DFT results

We ran r²SCAN on Ti6IrGe2 (P-62m) and found that its formation energy is -0.6 eV per atom.

When ThMg4As4(10-17) (R-3m) is calculated with r²SCAN+rVV10, the surface ionization energy is 4.3 eV.

We ran r²SCAN on Ba5Cu2Ga (I4/mcm) and found that its field gradient Vzz (Cu) is 2.19 ×10²¹ V/m², its field gradient's asymmetry (Cu) is 0.80, its quadrupole coupling size (Cu) is 11.6 MHz and its highest NQR line (Cu) is 6.40 MHz.

We ran r²SCAN on the (001) surface of CaZnO2 (Pnma) (16.0 Å film) and found that its surface energy is 1.3 J/m².

When I-4 Zr3Te(110) grown on R-3m B6O(01-12) is calculated with r²SCAN+rVV10 (remark: this method failed a lab check: work of separation), the work of separation is 4.18 J/m².

When YSH (P63/mmc) (+2% biaxial strain in the (11-20) plane) is calculated with PET-OMat-S (machine-learned potential), the energy relative to the unstrained cell is 7.378 meV/atom and the mean in-plane stress, positive in tension is 3.551 GPa.

We ran r²SCAN on FeF4 (Cmmm) (remark: not the ground state) and found that its magnetic moment is 0.0 μB per atom.

When C18H12ClCu2N4O2 (Ama2) is calculated with r²SCAN+rVV10, the shear modulus is 7.5 GPa, the Young's modulus is 20.1 GPa, the Poisson ratio is 0.34, the density is 2.03 g/cm³, the hydrostatic bulk modulus is 14.7 GPa and the universal anisotropy index is 13.

We ran r²SCAN+rVV10 on the Al-terminated LiAlO2(101)–Pt(111) interface (remark: this method failed a lab check: a work of adhesion's change between two substrates) and found that its work of separation is 1.69 J/m², its work of adhesion (at most twice the metal's surface energy) is 1.69 J/m² and its contact angle is 101 degrees.

When the (10-12) surface of YCuSi (P63/mmc) (ending in CuSi over 2 Y) is calculated with r²SCAN, the outer atoms move out from slab middle (Cu) is -0.81 Å and the outer atoms move out from slab middle (Si) is -0.31 Å.

When P-3m1 ZrTe2(0001) grown on R-3c Al2O3(01-12), coincidence cell 2 is calculated with r²SCAN+rVV10, the shortest distance across is 3.04 Å and the interface dipole is -0.232 eV.

We ran r²SCAN on Cs2Li2SiO4 (P-1) and found that its mean on site force constant (Cs) is 51 N/m, its mean on site force constant (Li) is 81 N/m, its mean on site force constant (Si) is 695 N/m and its mean on site force constant (O) is 234 N/m.

We ran r²SCAN on Bi4MnFe3O12 (Cc) and found that its formation energy is -1.5 eV per atom.

We ran r²SCAN on cubic CsPbCl3 (Pm-3m) (+1% biaxial strain in the (001) plane) and found that its energy relative to the unstrained cell is 1.089 meV/atom and its mean in-plane stress, positive in tension is 0.603 GPa.

We ran r²SCAN on Sr2Cu3ZnAs4 (P-4m2) and found that its absorption of a small sphere in water (400 to 700 nm) is 11 μm²/μm³ and its absorption of a small sphere in water (700 to 1350 nm) is 9.9 μm²/μm³.

When Cu2CrS4 (P-42m) (+2% biaxial strain in the (001) plane) is calculated with rVV10, the volume is 21 Å³ per atom.

We ran r²SCAN on MnCo3Zn2 (Cmmm) and found that its field gradient Vzz (Mn) is 0.47 ×10²¹ V/m², its field gradient's asymmetry (Mn) is 0.22, its quadrupole coupling size (Mn) is 3.72 MHz and its highest NQR line (Mn) is 1.11 MHz.

We ran r²SCAN on Sr2In6Cd (P-3m1) and found that its volume is 28 Å³ per atom.

When Ba2CaWO6 (Fm-3m) is calculated with PBE0, the magnetic moment is 0.0 μB per atom.

When the Ge–F complex (Ge_Ga–F_i) in GaN is calculated with HSE06 (remark: F_i can rearrange into a lower defect), the binding energy (positive if they attract) (Ge_Ga(+1) + F_i(+1) → Ge_Ga–F_i(+2)) is -0.56 eV and the binding energy (positive if they attract) (Ge_Ga(+1) + F_i(-1) → Ge_Ga–F_i(0)) is 0.48 eV.

We ran r²SCAN on Pd2TeO6 (P42/mnm) and found that its reflectance (450 nm) is 27 %, its reflectance (550 nm) is 23 %, its reflectance (633 nm) is 37 % and its reflectance (650 nm) is 43 %.

We ran r²SCAN shifted to the HSE06 gap on Sr2CuAgAs2 (P-6m2) and found that its refractive index at 589 nm (across c) is 4.02 and its refractive index at 589 nm (along c) is 3.54.

When LaRh3BAs (Cmcm) is calculated with r²SCAN, the unscreened plasma energy of free electrons is 2.40 eV, the least unscreened plasma energy over polarisations is 2.30 eV, the lowest plasmon is 12.80 eV, the sunlight absorbed by an opaque piece is 51 %, the daylight through a 10 nm film is 26 % and the width of hyperbolic range is 0.00 eV.

When Cu substituting for Hg (site 1 of 2) in AgHg2InS4 (Cm) (1 in 8) is calculated with r²SCAN+D3(BJ), the substitution energy is 0.1 eV.

We ran r²SCAN+rVV10 on PdCrTe4 (C2/m) and found that its shear modulus is 16.2 GPa, its Young's modulus is 43.4 GPa, its Poisson ratio is 0.34, its density is 7.26 g/cm³, its hydrostatic bulk modulus is 40.7 GPa and its universal anisotropy index is 1.8.

When thenardite-type Cd2SiO4 is calculated with optB88-vdW, the computed band gap is 1.6 eV.

We ran DD-RSH-CAM on La at the Ba position (La_Ba) in Ba2CaAl2As4 (C2/m) and found that its transition level above valence band (+1/0) is 0.89 eV and its transition level below conduction band (+1/0) is 0.01 eV.

We ran HSE06 on the F–Sr complex (F_O–Sr_Hf) in m-HfO2 (remark: the host may rearrange around F_O–Sr_Hf(+1)) and found that its metastable transition level above valence band (+1/0) is 1.14 eV and its metastable transition level below conduction band (+1/0) is 4.54 eV.

When Cs2KNp2O7 (P-1) is calculated with r²SCAN+U, the nearest neighbours (Np–O) is 1.91 Å, the nearest neighbours (K–O) is 2.99 Å and the nearest neighbours (Cs–O) is 3.09 Å.

As measured, CrPt3 (Pm-3m) has an ordered moment of 2.88 μB (for Cr, polarized neutron diffraction). We ran r²SCAN on CrPt3 (P63/mmc) (spins up-up-down-down) and found that its largest spin moment on one atom is 3.269 μB.

We ran r²SCAN with HSE06's shift on amorphous Al61Hf34Si5 oxide (remark: a learned potential made the glass) and found that its computed Tauc gap is 6.05 eV and its refractive index at 633 nm is 1.831.

When Rb2NaAgSe2 (Ibam) is calculated with r²SCAN+rVV10, the mean Bader charge (Rb) is 0.76 e, the mean Bader charge (Na) is 0.82 e, the mean Bader charge (Ag) is 0.20 e and the mean Bader charge (Se) is -1.27 e.